First-principles data

compound & symmetry & system & measured & functional & remark & result \\
\hline
Sr6MnIn(BO3)6 & P-1 & - & - & r2SCAN+U and HSE06 & - & ωLO,max 1368 1/cm \\
Li3NbTe4 & #215 & - & - & r2SCAN+rVV10 & - & magnetic moment per atom 0.0 μB per atom \\
C11H9NO4 & #2 & - & - & r2SCAN+rVV10 shifted to the HSE06 gap & - & absorption threshold for vertical transitions at α = 1 μm⁻¹ 3.09 eV; calculated absorption onset relative to the band gap 0.09 eV; absorption threshold for vertical transitions at α = 10 μm⁻¹ 3.29 eV; direct-transition absorption coefficient α(589 nm) 0.00 per μm; ideal solar cell efficiency η (thickness L = 0.5 μm, direct absorption) 3.7 % \\
SrGa2UBr8 & P2/m & - & - & r2SCAN+U & - & atomic volume 37 Å3/atom \\
InY2AlN4 & I-4 & - & - & MACE-MPA-0+D3(BJ) (machine-learned potential) & - & stiffness matrix element C44 63.04 GPa; Hill-averaged Poisson ratio 0.377; polycrystalline longitudinal elastic wave velocity vl 5.778 km/s; shear sound speed (polycrystalline) 2.564 km/s; Debye temperature ΘD from the average sound velocity 347.1 K \\
bcc Ta (110) deposited on orthorhombic MgB7 (010) & - & - & - & r2SCAN+rVV10 & - & minimum interfacial distance 2.40 Å; interfacial dipole shift 1.55 eV \\
CsYCdSe3 & Cmcm & - & optical gap = 2.54 eV (for light along the 11.1 Å axis, at an unstated temperature, by optical absorption, on a single crystal) & PBE0 & - & calculated VBM–CBM gap 3.8 eV \\
Ba4AuGa & #123 & - & - & r2SCAN+rVV10 & - & maximum ρλ over the transport axes 110 ×10⁻¹⁶ Ω m²; current spin polarisation P 6 % \\
cubic GaAs (110)/tetragonal AlGaAs2 (112) [zincblende (110)], coincidence cell 2 & - & - & the interface of GaAs with Ga0.5Al0.5As: valence band offset = 0.21 eV (GaAs's edge is the higher, deduced from modulation-doped p-channel heterojunction) & r2SCAN+rVV10 & not checked against measurements & VBO (film − the substrate) 0.25 eV; CBO (film − the substrate) -0.20 eV \\
double perovskite Ba2ScSbO6 & - & antimony monovacancy (VSb) & - & r2SCAN with HSE06 band edges & further charges may be stable & N_unpaired (q = +3) 0.00; N_unpaired (q = +2) 1; N_unpaired (q = 0) 1; N_unpaired (q = -1) 0.00; N_unpaired (q = -5) 0.00 \\
Ca2Ir2GaGe & P4mm & - & - & HSE06 & - & density of states within about 0.4 eV of the Fermi energy 0.348 states/eV per atom \\
YAuOS & #17 & - & - & r2SCAN & - & ratio of bulk modulus to shear modulus 3.93; longitudinal acoustic velocity 3.80 km/s; shear sound velocity 1.65 km/s; average speed of sound 1.87 km/s; Debye temperature (ΘD) 201 K; κ_min 0.52 W/(m K) \\
Y6WO12 & #148 & hydrogen interstitial (H_i) & - & r2SCAN with HSE06 band edges & - & E_ZPL (hole capture, initial charge -1) 3.35 eV; reorganisation energy λ for hole capture by a centre of charge -1 2.54 eV \\
K2LiEuCl6 & Fm-3m & - & - & r2SCAN+rVV10 & - & principal EFG component Vzz at the K site -0.123 ×10²¹ V/m²; quadrupole asymmetry parameter for potassium 0.00; K quadrupolar coupling constant CQ (absolute value) 0.179 MHz; highest-frequency K NQR line 0.090 MHz; principal EFG component Vzz at the Li site 0.00 ×10²¹ V/m²; principal EFG component Vzz at the Cl site 3.23 ×10²¹ V/m² \\
Ni2FeTaO6 & #146 & temperature: 300 K & - & r2SCAN+U & - & phonon frequency below which 50% of the heat is carried for a grain size of 100 nm 83 1/cm; phonon frequency below which 90% of the heat is carried for a grain size of 100 nm 211 1/cm \\
BaCd2Si3O9 & P-1 & - & - & r2SCAN & - & distance to the convex hull 0.0 meV per atom; E_coh 5.58 eV atom⁻¹; density ρ 5.01 g/cm³ \\
Hf2Zr2NbS10 & #156 & - & - & PBEsol+DMFT & - & max. long-lived d moment (PM state) 0.280 μ_B; largest instantaneous d-shell moment m_inst 1.694 μ_B; effective mass enhancement 1.206 \\
Cs4RuO5 & #5 & - & - & r2SCAN & - & calculated VBM–CBM gap 1.3 eV \\
Mg6RuS6O2 & #139 & - & - & PBEsol & - & atomic volume 17 Å3/atom \\
CoRu3 & #187 & (10-10) surface plane, terminated by 2 Ru, with CoRu beneath & - & r2SCAN & - & E_vac − EF 4.6 eV \\
Na2PtH6 & #225 & platinum monovacancy (VPt) & - & r2SCAN with HSE06 band edges & - & N_unpaired (q = +2) 0.00; N_unpaired (q = +1) 1; N_unpaired (q = 0) 0.00 \\
fcc magnesium metal & - & (001) surface plane & Mg (P63/mmc): mean surface energy = 0.79 J/m² & r2SCAN & - & surface energy 0.8 J/m2 \\
Ta2Fe3Al & #194 & - & - & r2SCAN & - & volume-normalized absorption cross section of a small nanosphere in water (400–700 nm) 13 μm²/μm³; volume-normalized absorption cross section of a small nanosphere in water (700–1350 nm) 3.8 μm²/μm³ \\
CuMnTeSe & #160 & - & - & r2SCAN+rVV10 & - & maximum ρλ over the transport axes 45.2 ×10⁻¹⁶ Ω m² \\
Pt7Al3 & #12 & - & - & r2SCAN & - & ε2^inter(3 eV) 14; ε2^inter(5 eV) 6.7 \\
HfAu4Ga & Cmmm & - & - & r2SCAN & - & reflection dip wavelength λ_dip 660 nm; minimum reflectance of the dip 49 % \\
Sr3Au8Al3 & #12 & - & - & r2SCAN & - & mean Bader charge on strontium atoms 1.45 e; mean Bader charge on gold atoms -1.20 e; mean Bader charge on aluminum atoms 1.76 e \\
AgCdAlTe3 & #8 & iron replacing aluminum (FeAl) & - & HSE06 & - & transition level ε(0/-) measured from the VBM 0.01 eV; transition level ε(0/-) measured down from the CBM 1.32 eV \\
Cs2Ca2NpS6 & #12 & - & - & r2SCAN+rVV10 & - & me* 4.00 m0 \\
pyrochlore Mn2In2O7 & - & - & - & PBEsol+DMFT at 600 K & - & percentage of magnetic-ion-derived states at the poorer edge of the DMFT gap Eg, reported as 0 if Eg is zero or set by a wide band 60 % \\
Ba2BiIrO6 & P-1 & - & - & r2SCAN & - & stiffness coefficient c45 3.7 GPa; stiffness coefficient c46 2.6 GPa; stiffness coefficient c56 -0.9 GPa \\
BaWO4 (001) with a Pt (111) overlayer & - & - & - & r2SCAN+rVV10 & this method failed a lab check: a work of adhesion's change between two substrates & work of separation W_sep 0.730 J/m2; adhesion work (no more than twice the surface energy of the metal) 0.729 J/m2; equilibrium contact angle 131 deg \\